Simulation summary

crystal, space group, case, method, remark, result, measured
copper(II) carbodiimide, #63, -, r²SCAN, -, cell volume per atom 10.2 A^3/atom, volume = 10.86 Å³/atom (diffraction)
Tm2MgGe2, P4/mbm, "(100) surface, ending in half a plane of Mg over Ge", r²SCAN, -, change in distance of the outermost Mg atoms from the slab midplane on relaxation -0.05 angstrom, -
BaMgZrSe4, P4/nbm, +1.6% biaxial strain in the (001) plane, HSE06, -, lowest ω_opt(Γ) (< 0 if imaginary) 36.67 cm⁻¹, -
SrCuTeF, P4/nmm, I on Te's site, HSE06, -, (+1/-1) charge transition level above the VBM 1.92 eV; (+1/-1) charge transition level below the CBM 0.63 eV, -
LaCoPN, P4/nmm, -, r²SCAN, -, imaginary part of the dielectric constant due to interband transitions at 3 eV 9.5; imaginary part of the dielectric constant due to interband transitions at 5 eV 6.6, -
spinel CdSc2Se4, -, cadmium-on-selenium antisite (CdSe), DD-RSH-CAM, -, (+2/+1) charge transition level above the VBM 1.65 eV; (+2/+1) charge transition level below the CBM 0.06 eV; (+1/0) charge transition level above the VBM 1.69 eV; (+1/0) charge transition level below the CBM 0.01 eV, -
BaLaAgS3, #63, -1.5% [001] uniaxial strain, HSE06, without LO-TO splitting, top zone-centre optical mode 274 cm⁻¹, -
AuSnAs, #5, -, r2SCAN with spin–orbit coupling, "The undoped crystal's own electrons and holes change the coefficient by 10 μV/K or more up to 10¹⁹ per cm³ at 300 K, up to 10²⁰ at 600 K and up to 10²⁰ at 900 K, and the second set's often at heavier doping and lower temperature too. Those values, of which some even have their sign reversed, hang on the gap, and on giving electrons and holes the same relaxation time. r2SCAN usually makes a gap too narrow. HSE06 gives these bands a gap of 0.14 eV", S_undoped(300 K) with DOS scattering 22 μV K⁻¹; S_undoped(600 K) with DOS scattering 17 μV K⁻¹; S_undoped(900 K) with DOS scattering 15 μV K⁻¹, -
L12 TiIr3, -, -, r²SCAN, -, Eliashberg coupling constant λ 0.43; share of the total EPC constant due to the three lowest-frequency phonon branches 26 %; T_c 0.55 K; superconducting critical temperature T_c (anisotropic calculation) 0.79 K; T_c^McMillan 0.63 K; Allen-Dynes superconducting critical temperature 0.64 K, -
β-Ga2O3/β-(AlxIn1−x)2O3 (x = 0.75) interface (substrate: β-Ga2O3(−201)), -, -, a dielectric-dependent hybrid with spin–orbit coupling, -, CBM of β-Al1.5In0.5O3 relative to β-Ga2O3 1.01 eV; computed band gap E_g of β-Ga2O3 5.05 eV; computed band gap E_g of β-Al1.5In0.5O3 6.11 eV, -
AIS, #166, "S 2p core level, reference: 2H-TaS2, in space group 194", r²SCAN, -, core-level binding energy referenced to the VBM 160.83 eV; chemical shift of the core level 0.02 eV; initial-state contribution to the binding energy shift -0.16 eV; final-state part of the XPS binding energy shift 0.18 eV, -
I4/mmm Pt2Si(101) on Imm2 Cu2SnTe3(010), -, -, r2SCAN+rVV10, -, work of separation 1.01 J/m²; closest atomic contact across the interface 2.31 angstrom; contact potential V_c 0.54 eV, -